C7H12Si (C2/m, Z = 4, 173 K, diffraction) | measured | cell volume V 822 Å³
ZrCo3B2 (R-3, hexagonal axes, 54 atoms per cell, diffraction) | measured | cell volume V 560 Å³
RbCuHfSe3 (Cmcm, Z = 4, single crystal, 173 K, single-crystal X-ray diffraction) | measured | cell volume V 592 Å³
CuI (zincblende, F-43m, 8 atoms per cell) | measured | cell volume V 222 Å³
CaIrSi3 (tetragonal, noncentrosymmetric CeRhSi3 type, I4mm, 10 atoms per cell, 100 K, synchrotron powder XRD) | measured | cell volume V 173 Å³
K3NaW2O8 (C2/c, Z = 4, 293 K, diffraction) | measured | cell volume V 974 Å³
NaCaSiHO4 (P21, 16 atoms per cell, diffraction) | measured | cell volume V 186 Å³
CaTiO3 (tetragonal, I4/mcm, 20 atoms per cell, high-temperature phase, between 1498 and 1634 K) | measured | cell volume V 235 Å³